Simulation summary

DFT (PBEsol) gives GaAl3Sb4 (I-42m) a lowest optical phonon at the zone centre (negative if imaginary) of 57.87 cm⁻¹, a mean lattice thermal conductivity at 300 K of 31.49 W/(m K), a lattice thermal conductivity across the c axis at 300 K of 32.02 W/(m K), a lattice thermal conductivity along the c axis at 300 K of 30.42 W/(m K) and a mean lattice thermal conductivity at 300 K with a single isotope of each element of 32.11 W/(m K).
LAK predicts that trigonal Al$_{3}$AsSb$_{2}$ (No. 156) has a lowest optical phonon at the zone centre (negative if imaginary) of 53.41 cm⁻¹.
DFT (PBEsol) predicts that Li2CaGeO4 (I-42m) (+3% biaxial strain in the (001) plane) has a volume of 11.0 Å³ per atom. As measured, unstrained Li2CaGeO4 (I-42m) has a volume of 10.89 Å³/atom (diffraction).
r2SCAN meta-GGA gives cubic In$_{2}$CaO$_{4}$ (No. 227) a magnetic moment of 0.00 μB per atom.
DFT (PBE) gives PtGeSe (Pca21) a volume of 19.0 Å³ per atom. Measurements on it find a volume of 18.24 Å³/atom (diffraction).
r2SCAN meta-GGA predicts that hexagonal Eu$_{2}$SrCl$_{6}$ (No. 189) has a density of 4.44 g/cm³, an energy above competing phases of 14 meV/atom and a cohesive energy of 4.32 eV/atom.
r2SCAN meta-GGA gives hexagonal BeCoB (No. 189) (remark: the magnetic order is undecided) a size of the spin polarisation at Fermi level of 14 %.
DFT (PBEsol) gives cubic ordered Cs$_{0.25}$Na$_{0.75}$I (No. 221) a mean electronic relative permittivity of 3.232, a long-wavelength refractive index (mean over directions) of 1.798 and a birefringence (extraordinary less ordinary index) of 0.000.